MgScInZn (Pmmm); hybrid DFT (HSE06); calculated VBM–CBM gap: 0.00 eV
rhombohedral Ba2LaTaO6 (#148); DFT (PBEsol); calculated VBM–CBM gap: 3.69 eV
monoclinic K3VO(CO3)(O2)2 (#8); DFT (r2SCAN); calculated VBM–CBM gap: 2.70 eV
Mn12O7F17 (P1); hybrid DFT (HSE06); calculated VBM–CBM gap: 1.19 eV
(100) tetragonal La2Pd2In surface (#127), 7.8 Å slab; hybrid DFT (HSE06); calculated VBM–CBM gap: 0.00 eV
LiMnH4P4O14 (P-1); hybrid DFT (HSE06); calculated VBM–CBM gap: 3.98 eV
tetragonal RbK2H2F (#139), under biaxial strain of -0.75% in the (001) plane; hybrid DFT (HSE06); calculated VBM–CBM gap: 4.88 eV
trigonal TiPt2Se3Te3 (#157), under biaxial strain of +1.2% in the (0001) plane; r2SCAN-L; calculated VBM–CBM gap: 0.00 eV
Ta2W2MoN5 (P3m1), +0.8% uniaxial strain along [0001]; AM05; calculated VBM–CBM gap: 0.00 eV
tetragonal Sc4Ir3Al (#123); DFT (r2SCAN); calculated VBM–CBM gap: 0.00 eV
Ba3Ir2O7 (I4/mmm); hybrid DFT (HSE06); calculated VBM–CBM gap: 0.00 eV
Mn3Al (Pmmm); DFT (r2SCAN); calculated VBM–CBM gap: 0.00 eV
orthorhombic BaCa2Sn2O7 (#36); hybrid DFT (HSE06); calculated VBM–CBM gap: 3.67 eV
ScCu2Ga2 (Immm); DFT (r2SCAN); calculated VBM–CBM gap: 0.00 eV
Co3Ga3Ge (R-3m); DFT (r2SCAN); calculated VBM–CBM gap: 0.00 eV
cubic Rb2SeCl6 (#225); hybrid DFT (HSE06); calculated VBM–CBM gap: 3.12 eV
trigonal In4P3As (#156); HISS; calculated VBM–CBM gap: 1.41 eV
ZnGeO3 (C2/c); hybrid DFT (HSE06); calculated VBM–CBM gap: 4.31 eV
triclinic Ag2InAlS2Se2 (#1); hybrid DFT (HSE06); calculated VBM–CBM gap: 1.91 eV
rhombohedral CaHfN2 (#166); G0W0 with spin-orbit coupling; calculated VBM–CBM gap: 1.58 eV
orthorhombic ZrV5Ga2N2 (#38); r2SCAN+SOC; calculated VBM–CBM gap: 0.00 eV
rhombohedral Hf3Fe8Si (#160); hybrid DFT (HSE06); calculated VBM–CBM gap: 0.00 eV
2H-WSe2 (P63/mmc), +2.25% shear strain between [11-20] and [1-100]; DFT-LDA; calculated VBM–CBM gap: 0.95 eV; vs measured: unstrained WSe2 (2H, P63/mmc): band gap = 1.3 eV (time-resolved ARPES)
monoclinic BaI2O6 (#15); vdW-DF-cx; calculated VBM–CBM gap: 3.60 eV